Computed values

GaAl2N3 (space group I4/mmm), -2.4% biaxial strain in the (001) plane, other dimensions held by HSE06 → calculated band-gap energy 4.32 eV [experiment: GaAl2N3 (alloy, P63mc): band gap 4.87 eV (film, optical transmittance and reflectance)]
SrIn2UCl8 (space group Pmmm) by HSE06 → calculated band-gap energy 1.52 eV
Ir₄MoTi₅ (space group #123) by r2SCAN → calculated band-gap energy 0.00 eV
Ag2InF5 (space group Cmcm), -1% biaxial strain in the (010) plane by r2SCAN → calculated band-gap energy 1.40 eV
BaMn2Sb2 (space group I4/mmm) by HSE06 → calculated band-gap energy 0.78 eV [experiment: band gap 0.41 eV (tetragonal ThCr2Si2-type, four-probe electrical resistivity)]
sodium yttrium oxide (NaYO₂) (space group #194), +2% [112̄0] uniaxial strain, lateral dimensions fixed by HSE06 → calculated band-gap energy 5.31 eV
Al8P7As (space group Fmm2) by HSE06 → calculated band-gap energy 2.18 eV
Ag₇Cu (space group #166) by r2SCAN → calculated band-gap energy 0.00 eV
Bi₂InO₇Ta (space group #74) by HSE06 → calculated band-gap energy 3.24 eV [experiment: Bi2InO7Ta (Fd-3m): band gap 2.81 eV]
gallium monochloride (GaCl) (space group #63) by rVV10 (remark: doubtful: the gap is so narrow that the bands may be crossed or inverted) → calculated band-gap energy 0.03 eV
perovskite KCoF3 (space group Pm-3m) by vdW-DF-cx → calculated band-gap energy 0.48 eV
Cs₃NbO₄ (space group #44), +0.75% equibiaxial strain in (001) by vdW-DF → calculated band-gap energy 3.38 eV
β-tantalum oxynitride by HSE06+D3 → calculated band-gap energy 3.15 eV [experiment: band gap 2.4 eV (powder, diffuse reflectance)]
Lu₂Ti₁.₃Sn₀.₇O₇ (space group #227), random-alloy phase by HSE06 → calculated band-gap energy 4.64 eV
C18H10Cl4N2 (space group P-1) by HSE06 → calculated band-gap energy 3.68 eV
magnesium tellurite (MgTeO₃) (space group #61) by HSE06 → calculated band-gap energy 4.88 eV